DFT results

GGA-PBEsol run on WC-type niobium nitride, at 4.5 GPa finished: average DOS within approximately ±0.2 eV of the Fermi level = 0.119 states/eV per atom, unscreened plasma energy averaged over polarisation directions = 1.710 eV, in-plane Drude plasma frequency = 1.825 eV, product of resistivity and electron mean free path, averaged over directions = 54.75 10⁻¹⁶ Ω m², product of resistivity and electron mean free path in the ab plane = 49.06 10⁻¹⁶ Ω m², out-of-plane (c-axis) ρλ product = 71.28 10⁻¹⁶ Ω m² [measured: NbN (Fm-3m): plasma energy 8.89 eV (film, Drude-Lorentz fit to a published dielectric function), plasma energy 9.15 eV (film, Drude-Lorentz fit to a published dielectric function)]
optB88-vdW run on D022 NbAl3 in I4/mmm, -1% uniaxial strain along [110] finished: average DOS within approximately ±0.2 eV of the Fermi level = 0.126 states/eV per atom
GGA-PBEsol run on Ni₂AgIn in Fm3̄m finished: average DOS within approximately ±0.2 eV of the Fermi level = 0.592 states/eV per atom, Fermi velocity averaged over the Fermi surface = 5.400 10⁵ m/s, elastic modulus C11 = 149.6 GPa, elastic modulus C12 = 155.0 GPa, elastic modulus C44 = 94.55 GPa
GGA-PBEsol run on hexagonal niobium diboride, -2% uniaxial strain along [11-20] finished: average DOS within approximately ±0.2 eV of the Fermi level = 0.342 states/eV per atom, Fermi velocity averaged over the Fermi surface = 8.259 10⁵ m/s, unscreened plasma energy averaged over polarisation directions = 8.704 eV, product of resistivity and electron mean free path, averaged over directions = 5.837 10⁻¹⁶ Ω m², strain-induced change in total energy = 6.250 meV per atom, σ (uniaxial, tension positive) = -11.16 GPa
r²SCAN run on α-diplatinum silicide finished: average DOS within approximately ±0.2 eV of the Fermi level = 0.234 states/eV per atom, Fermi velocity averaged over the Fermi surface = 11.23 10⁵ m/s
LAK run on yttrium disilicide in P6/mmm finished: average DOS within approximately ±0.2 eV of the Fermi level = 0.542 states/eV per atom, Fermi velocity averaged over the Fermi surface = 7.590 10⁵ m/s
PW91 run on TaWMoP₃ in P3m1 finished: average DOS within approximately ±0.2 eV of the Fermi level = 0.447 states/eV per atom
GGA-PBE run on potassium, (0001) film, about 8 Å thick, with Cs for the outermost K finished: average DOS within approximately ±0.2 eV of the Fermi level = 1.246 states/eV per atom
GGA-PBE run on ReGa2 in P63/mmc finished: average DOS within approximately ±0.2 eV of the Fermi level = 0.368 states/eV per atom
r²SCAN run on rock-salt HfC in Fm-3m, +1.5% shear strain between [001] and [110] finished: average DOS within approximately ±0.2 eV of the Fermi level = 0.123 states/eV per atom, unscreened plasma energy averaged over polarisation directions = 3.696 eV, product of resistivity and electron mean free path, averaged over directions = 27.56 10⁻¹⁶ Ω m², strain-induced change in total energy = 1.650 meV per atom, shear stress = 2.810 GPa
GGA-PBEsol run on hcp lanthanum (remark: doubtful) finished: average DOS within approximately ±0.2 eV of the Fermi level = 1.775 states/eV per atom, Fermi velocity averaged over the Fermi surface = 3.356 10⁵ m/s
GGA-PBEsol run on indium in I4/mmm, +3% uniaxial strain along [100] finished: average DOS within approximately ±0.2 eV of the Fermi level = 0.445 states/eV per atom, Fermi velocity averaged over the Fermi surface = 14.99 10⁵ m/s, unscreened plasma energy averaged over polarisation directions = 10.74 eV, product of resistivity and electron mean free path, averaged over directions = 6.898 10⁻¹⁶ Ω m², σ (uniaxial, tension positive) = 0.442 GPa [measured: unstrained In (I4/mmm): plasma energy 10.9 eV (unrestricted Drude plus two-Lorentz fit)]
r²SCAN run on B2 MgAg in Pm-3m, +1.5% biaxial strain in the (001) plane finished: average DOS within approximately ±0.2 eV of the Fermi level = 0.264 states/eV per atom, Fermi velocity averaged over the Fermi surface = 13.17 10⁵ m/s, unscreened plasma energy averaged over polarisation directions = 8.614 eV, in-plane Drude plasma frequency = 8.639 eV, Drude plasma energy ħω_p along the c axis = 8.565 eV, product of resistivity and electron mean free path, averaged over directions = 9.221 10⁻¹⁶ Ω m²
LDA (VWN)+SOC run on fluorite-type LuH2 in Fm-3m, +2.25% biaxial strain in the (001) plane, other dimensions held finished: average DOS within approximately ±0.2 eV of the Fermi level = 0.205 states/eV per atom, Fermi velocity averaged over the Fermi surface = 6.871 10⁵ m/s
LDA run on VZrTiN₃ in I4mm finished: average DOS within approximately ±0.2 eV of the Fermi level = 0.550 states/eV per atom
GGA-PBE run on germanium diselenide, sheet, two layers, turned 180°, Se over a deeper Se finished: average DOS within approximately ±0.2 eV of the Fermi level = 0.260 states/eV per atom